We ran DFT (PBEsol) on C2PtRb2 (#164) and found that its lowest optical phonon at the zone centre (negative if imaginary) is 36.78 cm⁻¹, its mean linear thermal expansion coefficient at 300 K is 20.74 10⁻⁶/K, its thermal expansion coefficient across the c axis at 300 K is 34.54 10⁻⁶/K, its thermal expansion coefficient along the c axis at 300 K is -6.866 10⁻⁶/K, its mean Grüneisen parameter at 300 K is 1.264 and its heat capacity at constant pressure at 300 K is 106.15 J/(mol K).

When SbTc (#194) is calculated with PET-OMAD, quasi-harmonic to first order, at constant pressure (on a structure that the potential relaxed and DFT didn't), the heat capacity at constant pressure at 300 K by a learned potential is 47.8 J/(mol K).

We ran r²SCAN+rVV10, harmonic on half-Heusler ScPtSb (F-43m) and found that its vibrational entropy at 298 K by r2SCAN is 102.6 J/(mol K), its lowest phonon among the waves that double the cell (negative if imaginary) by r2SCAN is 75 cm⁻¹, its highest phonon at Γ without the LO shift by r2SCAN is 233 cm⁻¹, its mean phonon frequency by r2SCAN is 162 cm⁻¹, its zero-point energy by r2SCAN is 30.2 meV per atom and its ratio of the lowest phonon gap's upper edge to its lower (1 if there is no gap) by r2SCAN is 1.33.

We ran a learned potential, harmonic, on a structure that the potential relaxed and DFT didn't on TaWH3 (P4/nmm) (element: H) and found that its ratio of the lowest phonon gap's upper edge to its lower (1 if there is no gap) by a learned potential is 6.58, its zero-point energy by a learned potential is 155.2 meV per atom, its vibrational entropy at 298 K by a learned potential is 83.0 J/(mol K), its mean frequency of H's vibrations by a learned potential is 1311 cm⁻¹ and its root-mean-square displacement of H along one axis at 298 K by a learned potential is 0.126 Å.

We ran a learned potential, harmonic, on a structure that the potential relaxed and DFT didn't on CaPPt (#194) and found that its ratio of the lowest phonon gap's upper edge to its lower (1 if there is no gap) by a learned potential is 1.57, its zero-point energy by a learned potential is 33.2 meV per atom and its vibrational entropy at 298 K by a learned potential is 102.3 J/(mol K).

When RuSb2Te (#14) (element: Sb) is calculated with r²SCAN+rVV10, harmonic, the ratio of the lowest phonon gap's upper edge to its lower (1 if there is no gap) by r2SCAN is 1, the zero-point energy by r2SCAN is 29.1 meV per atom, the vibrational entropy at 298 K by r2SCAN is 138.4 J/(mol K), the mean frequency of Sb's vibrations by r2SCAN is 143 cm⁻¹, the mean force constant of Sb by r2SCAN is 167 N/m and the root-mean-square displacement of Sb along one axis at 0 K by r2SCAN is 0.0339 Å.

When AsF6Na3 (#39) is calculated with r²SCAN+rVV10, harmonic, the ratio of the lowest phonon gap's upper edge to its lower (1 if there is no gap) by r2SCAN is 1.42, the zero-point energy by r2SCAN is 46.2 meV per atom, the vibrational entropy at 298 K by r2SCAN is 274 J/(mol K) and the harmonic heat capacity at 298 K by r2SCAN is 216 J/(mol K).

When BaCuScTe3 (#63) (temperature: 190) is calculated with self-consistent phonons (a learned potential corrected by r²SCAN, on DFT's structure as the potential relaxed it when warm), the vibrational entropy at 190 K by SCPH in a potential corrected to r2SCAN is 199.2 J/(mol K) and the temperature from which it is stable by SCPH in a potential corrected to r2SCAN is 0.0 K.

When pyrite-type NiSe2 (Pa-3) (double counting: fixed, kelvin: 600) is calculated with PBEsol+DMFT at 600 K with a fixed double counting, paramagnetic, the paramagnet's gap by DMFT is 0.0 eV, the mass enhancement by DMFT is 1.6, the electronic heat capacity coefficient γ by DMFT, per formula unit is 8.7 mJ/(mol K²), the paramagnet's largest lasting local moment along one axis by DMFT is 0.3 μB and the largest instantaneous local moment along one axis by DMFT is 1.09 μB. In experiments on NiSe2 (Pa-3), the Sommerfeld coefficient is 8.49 mJ/(mol K²) (by heat capacity).

When rocksalt BaS (P = 1 GPa) is calculated with DFT (PBEsol), the mean electronic relative permittivity is 5.057, the mean linear thermal expansion coefficient at 300 K is 11.33 10⁻⁶/K, the mean Grüneisen parameter at 300 K is 1.358, the heat capacity at constant pressure at 300 K is 48.62 J/(mol K), the entropy at 298.15 K is 77.66 J/(mol K) and the long-wavelength refractive index (mean over directions) is 2.249. In experiments on BaS (B1, rock salt, Fm-3m) at ambient pressure, the refractive index is 2.155 (at 589 nm). In experiments on BaS (Fm-3m) at ambient pressure, the heat capacity is 49.37 J/(mol K) (298 K) and the standard entropy is 78.4 J/(mol K) (298.15 K, low-temperature calorimetry). In experiments on BaS (cubic, Fm-3m) at ambient pressure, the linear thermal expansion coefficient is 12 10⁻⁶/K (298 to 1273 K). In experiments on BaS (rock-salt, Fm-3m) at ambient pressure, the electronic permittivity is 4.64.

When L12 Cu3Pd is calculated with DFT (PBEsol), the lowest optical phonon at the zone centre (negative if imaginary) is 152.9 cm⁻¹, the mean linear thermal expansion coefficient at 300 K is 12.79 10⁻⁶/K, the mean Grüneisen parameter at 300 K is 2.124, the heat capacity at constant pressure at 300 K is 97.40 J/(mol K) and the entropy at 298.15 K is 129.64 J/(mol K).

We ran DFT (PBE) on NaI (Fm-3m) and found that its mean linear thermal expansion coefficient at 300 K is 48.06 10⁻⁶/K, its mean Grüneisen parameter at 300 K is 1.891, its heat capacity at constant pressure at 300 K is 53.10 J/(mol K) and its entropy at 298.15 K is 100.64 J/(mol K). Experimentally, it has a linear thermal expansion coefficient of 47 10⁻⁶/K (NaCl type), a Grüneisen parameter of 1.71 (NaCl structure, from thermal data), a heat capacity of 52.1 J/(mol K) (298 K) and a standard entropy of 98.5 J/(mol K) (298 K).

We ran PET-OMAD-S (machine-learned potential) on Ge2Sn (#141) and found that its lowest optical phonon at the zone centre (negative if imaginary) is 51.00 cm⁻¹, its mean linear thermal expansion coefficient at 300 K is 4.171 10⁻⁶/K, its mean Grüneisen parameter at 300 K is 0.451, its heat capacity at constant pressure at 300 K is 70.98 J/(mol K) and its entropy at 298.15 K is 114.72 J/(mol K).

When BaPtSb (P-6m2) (element: Pt) is calculated with PBEsol, harmonic, the ratio of the lowest phonon gap's upper edge to its lower (1 if there is no gap) by PBEsol is 1.42, the zero-point energy by PBEsol is 17.1 meV per atom, the vibrational entropy at 298 K by PBEsol is 146.7 J/(mol K), the harmonic heat capacity at 298 K by PBEsol is 73.2 J/(mol K), the mean frequency of Pt's vibrations by PBEsol is 80 cm⁻¹ and the root-mean-square displacement of Pt along one axis at 298 K by PBEsol is 0.111 Å.

When BiK3O4 (#31) is calculated with a learned potential, harmonic, on a structure that the potential relaxed and DFT didn't, the ratio of the lowest phonon gap's upper edge to its lower (1 if there is no gap) by a learned potential is 1.1, the zero-point energy by a learned potential is 44.5 meV per atom and the vibrational entropy at 298 K by a learned potential is 252.0 J/(mol K).

We ran PET-OMAD-S (machine-learned potential) on ordered Sn0.5Si0.5O2 (#141) and found that its lowest optical phonon at the zone centre (negative if imaginary) is 130.3 cm⁻¹, its mean linear thermal expansion coefficient at 300 K is 4.333 10⁻⁶/K, its mean Grüneisen parameter at 300 K is 0.971, its heat capacity at constant pressure at 300 K is 51.57 J/(mol K) and its entropy at 298.15 K is 46.89 J/(mol K).

We ran r²SCAN, quasi-harmonic to first order, at constant pressure, with the electrons' part, if any on B2Ru3Tm (#191) and found that its heat capacity at constant pressure at 300 K by r2SCAN is 132.0 J/(mol K).

When CsCl-type BrCs (#221) is calculated with DFT (LDA), the mean linear thermal expansion coefficient at 300 K is 37.13 10⁻⁶/K, the mean Grüneisen parameter at 300 K is 2.058, the heat capacity at constant pressure at 300 K is 52.80 J/(mol K) and the entropy at 298.15 K is 108.40 J/(mol K). Experiment gives it a linear thermal expansion coefficient of 47.9 10⁻⁶/K (293 to 323 K), a Grüneisen parameter of 1.98, a heat capacity of 52.93 J/(mol K) (298 K) and a standard entropy of 27.02 cal/(mol K) (298 K).

We ran r²SCAN+rVV10, harmonic on F4Sn (#141) and found that its ratio of the lowest phonon gap's upper edge to its lower (1 if there is no gap) by r2SCAN is 1.05, its zero-point energy by r2SCAN is 58.4 meV per atom, its vibrational entropy at 298 K by r2SCAN is 108.5 J/(mol K) and its harmonic heat capacity at 298 K by r2SCAN is 100.5 J/(mol K). Measurements on F4Sn (I4/mmm) find a standard entropy of 115 J/(mol K) (298.15 K).

When OTi2 (#58) is calculated with a learned potential, harmonic, at constant volume, on a structure that the potential relaxed and DFT didn't, the harmonic heat capacity at 298 K by a learned potential is 60.0 J/(mol K).

When AlCl3 (#167) is calculated with DFT (PBEsol), the lowest optical phonon at the zone centre (negative if imaginary) is 116.8 cm⁻¹, the mean linear thermal expansion coefficient at 300 K is 18.85 10⁻⁶/K, the thermal expansion coefficient across the c axis at 300 K is 20.28 10⁻⁶/K, the thermal expansion coefficient along the c axis at 300 K is 15.99 10⁻⁶/K, the mean Grüneisen parameter at 300 K is 1.211 and the heat capacity at constant pressure at 300 K is 92.20 J/(mol K). Experimentally, AlCl3 (C2/m) has a heat capacity of 91.84 J/(mol K) (298 K).

When Ag2Si2Sr (#139) is calculated with PET-OMAD-S (machine-learned potential), the lowest optical phonon at the zone centre (negative if imaginary) is 87.58 cm⁻¹, the mean linear thermal expansion coefficient at 300 K is 16.01 10⁻⁶/K, the mean Grüneisen parameter at 300 K is 1.867, the heat capacity at constant pressure at 300 K is 119.85 J/(mol K) and the entropy at 298.15 K is 175.40 J/(mol K).

When rock-salt NaCl (Fm-3m) is calculated with DFT (PBEsol), the mean linear thermal expansion coefficient at 300 K is 38.16 10⁻⁶/K, the mean Grüneisen parameter at 300 K is 1.653, the heat capacity at constant pressure at 300 K is 50.54 J/(mol K) and the entropy at 298.15 K is 71.92 J/(mol K). In the lab, NaCl (Fm-3m) shows a linear thermal expansion coefficient of 40 10⁻⁶/K (cubic, single crystal, 298 K), a Grüneisen parameter of 1.55 (at normal volume (V/V0 = 1)), a heat capacity of 50.5 J/(mol K) (298.15 K, evaluated compilation) and a standard entropy of 72.13 J/(mol K) (halite, 298 K).

When Li5Lu3Pd8 (#221) is calculated with a learned potential, quasi-harmonic to first order, at constant pressure, on a structure that the potential relaxed and DFT didn't, the heat capacity at constant pressure at 300 K by a learned potential is 374 J/(mol K).